1. ordered Hf0.25Zr0.75O2 (P-1): r²SCAN Frohlich mass (hole) 2.8 m_e, Frohlich mass (electron) 2.1 m_e
2. C6H10Cl2N2O (P-1): r2SCAN+rVV10 volume 9.7 Å³ per atom [measured: volume 10.05 Å³/atom (190 K, diffraction)]
3. Bi(0001) on a MgWO4(−111) substrate: r2SCAN+rVV10 (remark: this method failed a lab check: a work of adhesion's change between two substrates) work of separation 0.30 J/m², work of adhesion (at most twice the metal's surface energy) 0.30 J/m², contact angle 92 degrees
4. C16H15IN2 (P-1): r2SCAN+rVV10 computed band gap 1.92 eV
5. KAu(NO3)4 (P21/c): r²SCAN energy above hull 0.0 meV/atom, cohesive energy 3.66 eV/atom, density 3.08 g/cm³, formation energy with spin-orbit coupling -0.470 eV/atom [measured: density 3.11 g/cm³ (X-ray density, X-ray diffraction)]
6. Y3UZr2N6 (C2/m): r²SCAN nearest neighbours (U–N) 2.30 Å, nearest neighbours (Zr–N) 2.33 Å, nearest neighbours (Y–N) 2.44 Å
7. YCdSi (P-62m): PBEsol energy of formation -0.52 eV per atom
8. Ca2Fe6P5 (I4/mmm): r²SCAN largest spin moment within a sphere 2.36 μB
9. titanium diantimonide (I4/mcm): HSE06+SOC undoped conductivity over relaxation time (300 K) 69 ×10¹⁸ per Ω m s, undoped conductivity over relaxation time (600 K) 70 ×10¹⁸ per Ω m s, undoped conductivity over relaxation time (900 K) 76 ×10¹⁸ per Ω m s
10. HfOS (P213), (111) surface: r2SCAN+rVV10 surface energy 1.12 J/m²
11. SnVF4 (C2/c): r2SCAN+U mean spins with what they induce (V) 3 μB
12. KP4N7 (Pmn21): r²SCAN electron density of states mass 2.8 m_e, effective density of conduction states at 300 K 1.2e+20 per cm³, distance to the next conduction band 0.04 eV, hole mass 3.8 m_e, hole density of states mass 7.7 m_e, effective density of valence states at 300 K 5.4e+20 per cm³
13. Ca2ZnBi2 (Cmc21): r2SCAN+rVV10 field gradient Vzz (Zn) 1.82 ×10²¹ V/m², field gradient's asymmetry (Zn) 0.56, quadrupole coupling size (Zn) 5.36 MHz, highest NQR line (Zn) 1.53 MHz
14. ordered In0.25Ga0.75N (R3m): TPSS computed smallest direct gap 0.505 eV [measured: In0.25Ga0.75N (alloy, wurtzite, P63mc): band gap 2.71 eV (film, spectroscopic ellipsometry)]
15. Ca2CrNbO6 (I4/m): r2SCAN+U gap slope with pressure -5.0 meV/GPa, computed gap slope with log volume 0.89 eV, computed least direct gap slope with log volume -0.24 eV, log moment slope with log volume 0.19, hydrostatic bulk modulus 180 GPa
16. non-crystalline Si0.45B0.32Al0.23O1.72: r2SCAN+rVV10 (remark: a learned potential made the glass; the cells have voids) mean Born charge (Al) 2.67 e, mean Born charge (B) 2.20 e, mean Born charge (O) -1.60 e, mean Born charge (Si) 3.21 e